DFT results

TiNbWCo9 (space group Amm2, no. 38) by DFT-r2SCAN → density of states within about 0.4 eV of the Fermi level 0.816 states/eV per atom
Cu3VSe4 (space group P-43m) by r2SCAN+rVV10 → bulk modulus 43 GPa
Ta6Nb (space group R-3, no. 148), (11-20)-oriented surface, slab thickness = 12.3 Å by DFT-HSE06 → theoretical band gap 0.0 eV
BaMg (space group P4/mmm, no. 123) by HSE12s → theoretical band gap 0.0 eV
R-3c AlF3(01-12)/P4/mbm KAlF4(001) stack by r2SCAN+rVV10 → work of separation 0.154 J/m², shortest distance across 2.76 Å, interface dipole -0.0192 eV
Y2Mo3O12 (space group Pba2, no. 32), evaluated at temperature T = 300 K by DFT-r2SCAN → median speed (heat carriers) 2.5 km/s
LaPaN2Te (space group I4mm, no. 107) by DFT-r2SCAN (remark: without LO-TO splitting) → highest zone-center phonon 518 cm-1
ThSiH (space group Cmcm) by DFT-r2SCAN → theoretical band gap with spin-orbit coupling 0.00 eV
In4Sn3O12 (space group P1, no. 1), Sn self-interstitial by r2SCAN with HSE06 band edges (remark: further charges may be stable) → transition level above valence band (+4/+3) 2.60 eV, transition level below conduction band (+4/+3) 0.14 eV, transition level above valence band (+3/+2) 2.67 eV, transition level below conduction band (+3/+2) 0.08 eV, transition level above valence band (+2/+1) 2.71 eV, transition level below conduction band (+2/+1) 0.04 eV
RuCuZn2 (space group Cmcm, no. 63), (130)-oriented surface by DFT-r2SCAN → work function 4.7 eV
FeNi3 (space group P63/mmc, no. 194) by DFT-r2SCAN → formation energy -0.1 eV/atom
ThFeAsN (space group P4/nmm, no. 129), evaluated at temperature T = 600 K by DFT-r2SCAN → lattice thermal conductivity within one 100 nm grain (a) 6.8 W/(m K), lattice thermal conductivity within one 100 nm grain (b) 6.8 W/(m K), lattice thermal conductivity within one 100 nm grain (c) 0.96 W/(m K)
MnRh2Ir (space group P4/mmm, no. 123) by DFT-r2SCAN → log moment slope with log volume 0.84, hydrostatic bulk modulus 245 GPa
I-42d CdGeAs2(110)/I-42d MgSiAs2(110) stack by r2SCAN+rVV10 → work of separation 0.95 J/m², shortest distance across 2.35 Å, interface dipole 0.12 eV
Sc2CoAl4Ge2 (space group I4/mmm, no. 139), (001)-oriented surface, Sc termination above Ge by DFT-r2SCAN → outer atoms move out from slab middle (Sc) -0.15 Å
Ca2CoSi (space group Fmm2, no. 42) by r2SCAN+rVV10 → magnetic moment 0.0 μB/atom
AgNi2AuO4 (space group P-6m2, no. 187) by r2SCAN+U → wavelength (dip in reflectance) 520 nm, reflectance (dip in reflectance) 15 %
K3Bi2NpS6 (space group C2/m, no. 12) by r2SCAN+rVV10 → distance to the next valence band of its spin 0.11 eV
amorphous Sb22Ge19Te59 by r2SCAN with HSE06's shift (remark: a learned potential made the glass; this method failed a lab check: Tauc gap, between like materials) → theoretical Tauc gap 0.595 eV
BaTi2Ir2 (space group I4/mmm, no. 139) by DFT-r2SCAN → lowest optical phonon at the zone centre (negative if imaginary) 91.16 cm⁻¹
hexagonal Mg2Ni by DFT-r2SCAN → resistivity at 300 K (a) 24 μΩ cm, resistivity at 300 K (c) 14 μΩ cm
BaEu6H2Si3B6O26 (space group P6mm, no. 183) by DFT-r2SCAN → mean Bader charge (Ba) 1.67 e, mean Bader charge (Eu) 2.18 e, mean Bader charge (H) 0.61 e, mean Bader charge (Si) 3.31 e, mean Bader charge (B) 2.44 e, mean Bader charge (O) -1.56 e
Ca3WO6 (space group P21/c, no. 14) by optB88-vdW → lattice constant a 5.535 Å, lattice constant b 5.828 Å, lattice constant c 9.709 Å, cell angle β 124.42 degrees [experimental value: a = 5.546, b = 5.809 Å (powder X-ray diffraction, on the paper's own axes)]
Ba2OsH6 (space group Fm-3m) by DFT-r2SCAN → mean on site force constant (Ba) 77 N/m, mean on site force constant (Os) 436 N/m, mean on site force constant (H) 78 N/m